Computed values

PBEsol predicts that Nb2BAs [P6_3/mmc, No. 194] has a lowest zone-center optical phonon frequency (negative if imaginary) of 127.2 cm⁻¹, an αV/3 (300 K) of 5.536 ppm/°C, a Grüneisen γ(300 K) of 1.440, a molar heat capacity at constant pressure and 300 K of 83.16 J/(mol K) and an entropy at 298.15 K of 87.84 J/(mol K).
PBEsol, harmonic gives LiPrPb6 [Fm-3m, No. 225] (element: Li) an upper bound over lower bound of the lowest phononic bandgap from DFT-PBEsol (taken as 1 without a gap) of 1, a PBEsol zero-point energy of 13.2 meV/atom, a phonon entropy at 298 K calculated with the PBEsol functional of 437.6 J/(mol K), a harmonic Cv(298 K) from PBEsol of 197.6 J/(mol K), a Li-projected mean phonon frequency from PBEsol of 129 cm⁻¹ and a Li RMS thermal displacement per Cartesian direction at 298 K from PBEsol of 0.296 Å.
PBEsol, harmonic, at constant volume gives TlInPb2 [R-3m, No. 166] a harmonic Cv(298 K) from PBEsol of 99.2 J/(mol K).
PBEsol, harmonic, at constant volume gives PrAuSb2 [P4/nmm, No. 129] a harmonic Cv(298 K) from PBEsol of 97.6 J/(mol K).
PBEsol gives Cu3Al2GaO6 [C2/m, No. 12] a direction-averaged optical dielectric constant of 5.733, an αV/3 (300 K) of 6.419 ppm/°C, a Grüneisen γ(300 K) of 1.091, a molar heat capacity at constant pressure and 300 K of 221.4 J/(mol K), an entropy at 298.15 K of 214.9 J/(mol K) and a zero-frequency electronic refractive index (directional average) of 2.394.
PBEsol predicts that wurtzite beryllium sulphide (BeS) [P6_3mc, No. 186] has an entropy at 298.15 K of 30.46 J/(mol K). As measured, BeS (F-43m) has a standard entropy of 8.4 cal/(mol K) (298 K).
r²SCAN, harmonic, at constant volume predicts that cubic double perovskite strontium aluminum niobate (Sr2AlNbO6) has a Cv (r2SCAN, harmonic, T = 298 K) of 192 J/(mol K).
PBE gives NaCl-type potassium bromide (KBr) (P = 6 GPa) a molar heat capacity at constant pressure and 300 K of 48.96 J/(mol K) and an entropy at 298.15 K of 82.66 J/(mol K). In experiments on KBr (Fm-3m) at ambient pressure, the heat capacity is 12.82 cal/(mol K) (298 K) and the standard entropy is 23.1 cal/(mol K) (298.15 K).
PET-OMAD-S (machine-learned potential) gives hcp Y [P63/mmc] (at 2 GPa) a lowest zone-center optical phonon frequency (negative if imaginary) of 94.43 cm⁻¹, an αV/3 (300 K) of 6.955 ppm/°C, a Grüneisen γ(300 K) of 0.626, a molar heat capacity at constant pressure and 300 K of 24.51 J/(mol K) and an entropy at 298.15 K of 44.19 J/(mol K). Experimentally, Y (P63/mmc) at ambient pressure has a Grüneisen parameter of 1 (295 K, from tabulated expansion) and a heat capacity of 26.5 J/(mol K) (298.15 K, evaluated compilation). Experimentally, Y (hcp, P63/mmc) at ambient pressure has a linear thermal expansion coefficient of 10.6 10⁻⁶/K. Experimentally, Y (α, P63/mmc) at ambient pressure has a standard entropy of 44.4 J/(mol K) (298 K).
PBE gives B2 IrAl [Pm-3m, No. 221] an αV/3 (300 K) of 8.430 ppm/°C, a Grüneisen γ(300 K) of 2.124, a molar heat capacity at constant pressure and 300 K of 46.00 J/(mol K) and an entropy at 298.15 K of 56.78 J/(mol K).
r²SCAN, harmonic gives LiCa2Pd2 [Immm] (element: Li) a band-edge frequency ratio f_upper/f_lower of the first phononic bandgap calculated with r2SCAN (1 if no gap exists) of 1.3, a zero-point vibrational energy (ZPVE) from the r2SCAN meta-GGA of 30.4 meV/atom, a S_vib(298 K, r2SCAN) of 179.5 J/(mol K), a mean vibration frequency of lithium atoms with the r²SCAN meta-GGA of 326 cm⁻¹, a Li-sublattice mean force constant at the r2SCAN level of 45 N/m and an RMS displacement of Li along one axis at 0 K (r2SCAN) of 0.0903 Å.
PBEsol, quasi-harmonic to first order, at constant pressure, with the electrons' part, if any gives Zr3Nb6Ge2C7 [R-3m, No. 166] a constant-pressure heat capacity at room temperature calculated with PBEsol of 355 J/(mol K).
PBEsol gives lutetium orthoarsenate (LuAsO4) [I4_1/amd, No. 141] a lowest zone-center optical phonon frequency (negative if imaginary) of 85.47 cm⁻¹, an αV/3 (300 K) of 3.823 ppm/°C, a Grüneisen γ(300 K) of 0.669, a molar heat capacity at constant pressure and 300 K of 111.90 J/(mol K) and an entropy at 298.15 K of 120.66 J/(mol K).
PET-OMAD-S (machine-learned potential) gives Sr3Ga3Si2GeH3 [R3, No. 146] an αV/3 (300 K) of 18.42 ppm/°C, a Grüneisen γ(300 K) of 1.503, a molar heat capacity at constant pressure and 300 K of 234.5 J/(mol K) and an entropy at 298.15 K of 326.4 J/(mol K).
PBEsol, harmonic gives TiPd3Zn2H [P4/mmm, No. 123] an upper bound over lower bound of the lowest phononic bandgap from DFT-PBEsol (taken as 1 without a gap) of 2.11, a PBEsol zero-point energy of 49.9 meV/atom and a phonon entropy at 298 K calculated with the PBEsol functional of 205.8 J/(mol K).
PET-OMAD-S (machine-learned potential) gives ordered Cd0.5Mg0.5S [P3m1, No. 156] an entropy at 298.15 K of 63.50 J/(mol K).